Q: What does GGA-PBEsol give for CsCl-type AlCo (-0.8% biaxial strain parallel to (001))?
A: The phonon-limited basal-plane resistivity at 300 K is 3.898 μΩ-cm, the phonon contribution to the c-axis resistivity at 300 K is 3.715 μΩ-cm, the electron-phonon coupling parameter is 0.065 and the electron mean free path (EMFP) at 300 K is 63.46 nm.
In the lab, unstrained AlCo (Pm-3m) shows a resistivity of 14 μΩ cm (295 K). In the lab, unstrained AlCo (Pm-3m) shows a resistivity of 16.6 μΩ cm.

Q: What does r²SCAN give for rock-salt LaS (space group Fm-3m) (+3% biaxial strain in the (001) plane)?
A: The phonon-limited basal-plane resistivity at 300 K is 24.40 μΩ-cm, the phonon contribution to the c-axis resistivity at 300 K is 18.75 μΩ-cm, the electron-phonon coupling parameter is 0.485 and the electron mean free path (EMFP) at 300 K is 5.577 nm.
As measured, unstrained LaS (Fm-3m) has a resistivity of 25 μΩ cm (295 K). As measured, unstrained LaS (cubic, Fm-3m) has a resistivity of 25 μΩ cm.